NaOH·H2O [Pbca] | r²SCAN+rVV10 | rms displacement of H along the a axis at 298 K: 0.179 Å | rms displacement u_rms of H along [010] at T = 298 K: 0.167 Å | √⟨u_c²⟩ of H at 298 K: 0.172 Å
AgTiO(AsO4) [C2/c] | r2SCAN | shear modulus: 44.0 GPa | Young modulus: 116 GPa | transverse contraction ratio: 0.32 | volumetric mass density: 5.23 g cm⁻³ | bulk modulus: 103 GPa | A^U: 1.9
Y4N3S [P6_3/mmc] | r2SCAN | daylight transmission at 10 nm thickness: 93 % | spectral width of the hyperbolic regime: 0.43 eV | average interband ε₂ between 800 and 2500 nm: 13
P4/nmm ZrSiS(001) on P4/mmm FePt(001), fit 2 | r²SCAN+rVV10 | work of interfacial separation: 2.10 J/m2 | shortest distance across the interface: 2.25 Å | contact potential difference: 0.262 eV
Y2InGa2P5 [I4mm] | PBEsol | calculated bandgap: 0.00 eV
Ta3VMo2 [P4/mmm] | r2SCAN | Im ε_inter at ħω = 0.5 eV: 122 | Im ε_inter at ħω = 0.75 eV: 78 | Im ε_inter at ħω = 1 eV: 64 | Im ε_inter at ħω = 1.25 eV: 30 | Im ε_inter at ħω = 1.5 eV: 21 | Im ε_inter at ħω = 2 eV: 18
gray As [R-3m] | PBE | single-crystal elastic constant C33: 26.2 GPa | single-crystal elastic constant C44: 30.1 GPa | single-crystal elastic constant C66: 39.6 GPa [experiment: C33 59.11 GPa (295 K, quoted from Pace et al.), C44 22.57 GPa (295 K, quoted from Pace et al.), C66 50 GPa (single crystal, ultrasonic pulse echo)]
SrAg3In [Cm] | r2SCAN | C44: 5.9 GPa | C55: 22.0 GPa | C66: 22.7 GPa | C15: -2.1 GPa | C25: -3.1 GPa | C35: -7.4 GPa
PdPtTeO6 [P-31c], T = 600 K | r2SCAN | phonon frequency at which cumulative κ_lat reaches 50% of the total: 68 1/cm | phonon frequency at which cumulative κ_lat reaches 90% of the total: 155 1/cm
TaIr [Pmma] | r²SCAN+rVV10 | formation energy from the elements: -0.64 eV atom⁻¹
GaAlAsSb [Pmc2_1] | PBEsol | formation energy from the elements: -0.21 eV atom⁻¹
Rh(001) deposited on LaAlO3(10−10) | r²SCAN+rVV10 (remark: this method failed a lab check: a work of adhesion's change between two substrates) | work of separation (WoS): 1.52 J/m2 | work of adhesion Wad (at most 2γ_metal): 1.52 J/m2 | Young contact angle θY: 120 deg
Zr5Zn4Al [P4/mmm] | r2SCAN | maximum ρλ over the transport axes: 49.5 ×10⁻¹⁶ Ω m²
SrCa2Pt2 [Cmc21] | r2SCAN | nearest-neighbour Pt–Pt distance: 2.80 Å | distance between the nearest calcium and platinum atoms: 2.84 Å | distance between the nearest strontium and platinum atoms: 3.34 Å
TiV2O4 [Ama2] | r²SCAN+U | calculated minimum direct band gap: 0.78 eV
RuAl6 [Cmcm] | r2SCAN | shear modulus: 67 GPa